Reported measurements

composition	cell volume (measured) [Å³]
Rb2Cr4CuH4O16 (P-1, Z = 1, diffraction)	381
BaMnO3 (4H, P63/mmc, Z = 4)	254
Cs2CuCl4 (Pnma, Z = 4, diffraction)	920
CaFeSeO (Cmc21, Z = 4, 295 K, synchrotron powder XRD)	306
Sr2Mn3As2O2 (I4/mmm, Z = 2, 300 K, neutron powder diffraction)	323
Sr2Pb3 (P4/mbm, 10 atoms per cell, 293 K, diffraction)	342
HgH2C2I2N (P-1, 16 atoms per cell, 100 K, diffraction)	346
Gd5Si3 (P63/mcm, 16 atoms per cell, diffraction)	403
WN (delta, hexagonal, P-6m2, Z = 1)	20
FeNi2BO5 (Pbam, 36 atoms per cell, diffraction)	338
C16H12O2S9 (P-1, Z = 2, 150 K, diffraction)	997
EuCo2P2 (tetragonal ThCr2Si2-type, I4/mmm, Z = 2, 300 K, diffraction)	161
H6C4S3 (P21/c, Z = 4, 150 K, diffraction)	640
Gd2Ni7 (Gd2Co7 type, R-3m, hexagonal axes, 54 atoms per cell, powder)	774
K2O (fluorite, Fm-3m, Z = 4, X-ray diffraction)	267
Mo2Zr (MgCu2 type, Fd-3m, Z = 8, as-cast alloy)	437
Nd4S3N2 (Pnnm, 18 atoms per cell, single crystal, single-crystal X-ray diffraction)	388